Computed values

Task: estimate the DFT (LDA) result for WGe2 [I4/mmm].
Answer: density of states within about 0.4 eV of the Fermi level 0.266 states/eV per atom, shear modulus (Hill average) 151.1 GPa, Young's modulus (Hill average) 362.1 GPa, elastic constant C11 357.3 GPa, elastic constant C12 136.5 GPa and elastic constant C13 101.0 GPa

Task: estimate the SCAN result for YLaS2 [P4/mmm].
Answer: density of states within about 0.4 eV of the Fermi level 0.489 states/eV per atom and energy of mixing from LaS and YS in the Fm-3m structure 49.29 meV/atom

Task: estimate the r2SCAN+rVV10 result for Sr [Fm-3m] (remark: doubtful: the average over energy may be far from the value at the Fermi level itself, and can even change the other way).
Answer: density of states within about 0.4 eV of the Fermi level 1.152 states/eV per atom

Q: What does DFT-PBE give for Mn3SnN [R-3m]?
A: The density of states within about 0.4 eV of the Fermi level is 0.678 states/eV per atom and the largest spin moment on one atom is 2.636 μB.
Experimentally, Mn3SnN (Pm-3m) has an ordered moment of 2.5 μB (powder, for Mn, 250 K, neutron diffraction).

Q: What does DFT (LDA) give for ordered MoGe0.5Si1.5 [Amm2]?
A: The density of states within about 0.4 eV of the Fermi level is 0.156 states/eV per atom.

Q: What does DFT-r2SCAN give for a neutral Se-site vacancy (V_Se) (next to 1 Al and 3 Ni) in Ni4AlLiSe8 [I-4m2] (28-atom cell)?
A: The density of states within about 0.4 eV of the Fermi level is 0.613 states/eV per atom.

Task: estimate the PBE+D3(BJ) result for ordered W0.5Mo0.5Te2 [P21/m] (+2.4% uniaxial strain along [100]) (remark: doubtful: the average over energy may be far from the value at the Fermi level itself, and can even change the other way).
Answer: density of states within about 0.4 eV of the Fermi level 0.364 states/eV per atom

Q: What does DFT-PBEsol give for Sn [P6/mmm]?
A: The density of states within about 0.4 eV of the Fermi level is 0.490 states/eV per atom.

Task: estimate the DFT (LDA) result for AlB2-type HfB2.
Answer: density of states within about 0.4 eV of the Fermi level 0.090 states/eV per atom

Q: What does DFT-PBEsol give for D022 NbAl3 [I4/mmm]?
A: The density of states within about 0.4 eV of the Fermi level is 0.155 states/eV per atom, the shear modulus (Hill average) is 110.7 GPa, the Young's modulus (Hill average) is 260.4 GPa, the elastic constant C11 is 258.4 GPa, the elastic constant C12 is 101.1 GPa and the elastic constant C13 is 50.48 GPa.

Task: estimate the AM05 result for Ni3SnPbS2 [R-3m] (remark: doubtful).
Answer: density of states within about 0.4 eV of the Fermi level 0.482 states/eV per atom

Task: estimate the DFT-PBE result for Nb6CN5 [P2/m].
Answer: density of states within about 0.4 eV of the Fermi level 0.430 states/eV per atom

Q: What does DFT (LDA) give for rock salt ScS?
A: The density of states within about 0.4 eV of the Fermi level is 0.472 states/eV per atom.

Q: What does DFT (LDA) give for NiRu2 [P-3m1]?
A: The density of states within about 0.4 eV of the Fermi level is 1.287 states/eV per atom.

Task: estimate the PBEsol+SOC result for Ir3Ag [Pm-3m].
Answer: density of states within about 0.4 eV of the Fermi level 1.331 states/eV per atom

Task: estimate the DFT-PBE result for NbZrCN [P4mm] (2 + 2 superlattice).
Answer: density of states within about 0.4 eV of the Fermi level 0.388 states/eV per atom, shear modulus (Hill average) 159.3 GPa and Young's modulus (Hill average) 396.4 GPa

Task: estimate the DFT-PBE result for Ti2CN [P4/mmm].
Answer: density of states within about 0.4 eV of the Fermi level 0.315 states/eV per atom and energy of mixing from TiC and TiN in the Fm-3m structure -38.15 meV/atom

Task: estimate the WC result for a substitutional Mo impurity at the Al site (Mo_Al) in CsCl-type RhAl (12.5% Mo) (remark: doubtful: the run may have ended in a false, metastable or unconverged electronic or spin state).
Answer: density of states within about 0.4 eV of the Fermi level 0.724 states/eV per atom, net spin moment of the cell 0.001 μB and largest spin moment on one atom 0.001 μB

Q: What does PBE+D3(BJ) give for a neutral S self-interstitial (S_i) in 1T-NbS2 [P-3m1] (under +1% of biaxial strain in the (0001) plane, 27-atom cell)?
A: The density of states within about 0.4 eV of the Fermi level is 0.436 states/eV per atom.

Task: estimate the DFT-PBE result for pyrite CuS2.
Answer: density of states within about 0.4 eV of the Fermi level 0.516 states/eV per atom

Q: What does r2SCAN+rVV10 give for a substitutional Bi impurity at the Ti site (Bi_Ti) in a sheet of TiSe2 (8.33% Bi)?
A: The density of states within about 0.4 eV of the Fermi level is 0.183 states/eV per atom.

Task: estimate the PBE+D4 result for MgAg [R-3m].
Answer: density of states within about 0.4 eV of the Fermi level 0.275 states/eV per atom

Task: estimate the MS2 result for delta-TiH2 [Fm-3m].
Answer: density of states within about 0.4 eV of the Fermi level 0.451 states/eV per atom

Task: estimate the DFT (LDA) result for HfGeSi [F222].
Answer: density of states within about 0.4 eV of the Fermi level 0.328 states/eV per atom

Task: estimate the LAK result for L12 PdCu3.
Answer: density of states within about 0.4 eV of the Fermi level 0.314 states/eV per atom

Q: What does DFT-PBE give for Ti4Hf2C3N3 [C2]?
A: The density of states within about 0.4 eV of the Fermi level is 0.311 states/eV per atom.

Q: What does DFT (LDA) give for TiMo3C2Si2 [P3m1]?
A: The density of states within about 0.4 eV of the Fermi level is 0.543 states/eV per atom.

Task: estimate the DFT-PBEsol result for a neutral Pd vacancy (site 1 of 2) in Pt3PdSi2 [Amm2] (36-atom cell).
Answer: density of states within about 0.4 eV of the Fermi level 0.195 states/eV per atom

Q: What does DFT-PBE give for C14 Co2Ta (spins ferromagnetic)?
A: The density of states within about 0.4 eV of the Fermi level is 1.433 states/eV per atom, the spin polarisation near the Fermi level is -8.15 % and the largest spin moment on one atom is 0.627 μB.

Task: estimate the DFT-PBE result for Ga5Mo2 [P4/mbm].
Answer: density of states within about 0.4 eV of the Fermi level 0.491 states/eV per atom

Task: estimate the DFT (LDA) result for CoMnAs2P2 [P2/m] (1 + 1 superlattice).
Answer: density of states within about 0.4 eV of the Fermi level 0.482 states/eV per atom, spin polarisation near the Fermi level -27.63 % and largest spin moment on one atom 0.491 μB

Task: estimate the MS2 result for Si8CGe7 [Amm2].
Answer: density of states within about 0.4 eV of the Fermi level 0.036 states/eV per atom